Calculated properties

HSE06+D3 predicts that ZrPtS4 (space group P2/m) (+1% uniaxial strain along [001]) has a calculated bandgap energy of 1.50 eV. HSE06 predicts that monoclinic BaCaSiS₄ (space group P2₁/m, monoclinic) has a calculated bandgap energy of 3.67 eV. HSE06 gives orthorhombic BaLuAgS₃ (space group Cmcm, orthorhombic) (+1% biaxial strain in the (001) plane) a calculated bandgap energy of 2.56 eV. HSE06 predicts that monoclinic CaMg₂Al₂N₄ (space group Cm, monoclinic) has a calculated bandgap energy of 3.42 eV. HISS gives the (110) surface of Sc2NiGa (space group P4/mmm) (4.5 Å film) a calculated bandgap energy of 0.00 eV. WC predicts that a thin film exposing the (110) face of MgSc₃In₂ (about 8 Å thick) has a calculated bandgap energy of 0.00 eV. B3LYP predicts that orthorhombic NaMnF₃ (space group Pnma, orthorhombic) has a calculated bandgap energy of 4.98 eV. HSE06 predicts that orthorhombic AlNiCu (space group Imma, orthorhombic) has a calculated bandgap energy of 0.00 eV. HSE06 predicts that BaNb2O3(PO4)2 (space group R-3m) has a calculated bandgap energy of 3.51 eV. Experimentally, it has a band gap of 3.55 eV (powder, UV/Vis spectroscopy). PBEsol predicts that tetragonal ZrPtCuIn (space group P4₂/mmc, tetragonal) has a calculated bandgap energy of 0.00 eV. r2SCAN gives Cs3TeO4I (space group P3m1) a calculated bandgap energy of 3.38 eV. r2SCAN+rVV10 gives rhombohedral Mn₂Cl₂BrI (space group R3m, rhombohedral) (-0.5% uniaxial strain along [0001]) a calculated bandgap energy of 1.70 eV. r2SCAN predicts that rhombohedral SrBiFeNbO₆ (space group R3, rhombohedral) (-2.25% biaxial strain in the (0001) plane, other dimensions held) has a calculated bandgap energy of 0.25 eV. SG4 gives Zr2WRu3Si3 (space group Amm2) (-1.5% biaxial strain in the (001) plane) a calculated bandgap energy of 0.00 eV. HSE06 gives monoclinic NaNiAl₃Cl₁₂ (space group P2₁/c, monoclinic) a calculated bandgap energy of 4.54 eV. DD-RSH-CAM gives tetragonal BaAcO₂I (space group I4mm, tetragonal) a calculated bandgap energy of 5.48 eV. HSE06 predicts that PtCu3 (space group C2/m) (on the lattice of PtAu3) has a calculated bandgap energy of 0.00 eV. As measured, unstrained PtCu3 (disordered fcc (A1), Fm-3m) has a band gap of 0 eV (metallic, no gap). HSE06 gives rhombohedral Rb₄Sm₃BiSe₈ (space group R3̄m, rhombohedral) (remark: 4f levels left out) a calculated bandgap energy of 2.90 eV. r2SCAN gives orthorhombic Y₂NiSb (space group Amm2, orthorhombic) a calculated bandgap energy of 0.00 eV. HSE06 predicts that hexagonal Ni₂Si (space group P6̄2m, hexagonal) has a calculated bandgap energy of 0.00 eV. As measured, Ni2Si (Pnma) has a band gap of 0 eV (metallic, no gap). r2SCAN predicts that ilmenite-type ZnSiO₃ (space group R3̄, rhombohedral) (-2.25% uniaxial strain along [1-100]) has a calculated bandgap energy of 4.73 eV. r2SCAN gives CuMnSe2 (space group R3m) a calculated bandgap energy of 0.00 eV. r2SCAN+rVV10 predicts that monoclinic SrGa₂PaI₈ (space group P2/m, monoclinic) has a calculated bandgap energy of 1.03 eV. HSE12s gives monoclinic Be₃Zn₂CdSe₃Te₃ (space group Cm, monoclinic) a calculated bandgap energy of 1.84 eV. r2SCAN+rVV10 predicts that monoclinic Ag₂In₂TeSe₃ (space group C2, monoclinic) has a calculated bandgap energy of 0.41 eV. DD-r2SCANH with spin-orbit coupling predicts that monoclinic Tl₂TeI₆ (space group P2₁/c, monoclinic) (on the r2SCAN+rVV10 structure) has a calculated bandgap energy of 2.11 eV. Experimentally, it has an optical gap of 1.47 eV (optical). HSE06 predicts that cubic TiNb₄Mo (space group F4̄3m, cubic) (on the lattice of TiV4Mo) has a calculated bandgap energy of 0.00 eV. HSE06 predicts that hexagonal FrAs₄O₆I (space group P6/mmm, hexagonal) has a calculated bandgap energy of 3.57 eV. PBEsol predicts that SrAl2Te4 (space group I422) has a calculated bandgap energy of 1.30 eV. LDA gives hexagonal YNi₄B (space group P6/mmm, hexagonal) (at 7.5 GPa) a calculated bandgap energy of 0.00 eV. In the lab, YNi4B (P6/mmm) at ambient pressure shows a band gap of 0 eV (a metal, no gap). HSE06 gives triclinic C₉H₉NO₅S (space group P1̄, triclinic) a calculated bandgap energy of 3.49 eV. WC predicts that rhombohedral LaNi₂Si (space group R3̄m, rhombohedral) has a calculated bandgap energy of 0.00 eV.